1. Sr4O6S2 (space group P-1): DFT (r2SCAN) V/N 17.3 Å3/atom
2. ZrNiZn5 (space group P4/mmm): DFT (r2SCAN) V/N 15.6 Å3/atom
3. tetragonal dimolybdenum boride (space group I4/mcm): DFT (r2SCAN) V/N 12.2 Å3/atom; vs experimental value: volume 12.15 Å³/atom (diffraction)
4. In2Zn3Pd4 (space group C2/m): DFT (r2SCAN) V/N 15.6 Å3/atom
5. Ge3Si11 (space group R3m): PET-OMAD-S (machine-learned potential) V/N 20.5 Å3/atom
6. UTlCl4 (space group C2/c): r2SCAN+U V/N 30.9 Å3/atom
7. Al2IrCoBe8 (space group P-4m2), -1% uniaxial strain along [100]: DFT-PBEsol V/N 9.0 Å3/atom
8. Ni4Co5Ir (space group P3m1): DFT-PBEsol V/N 11.0 Å3/atom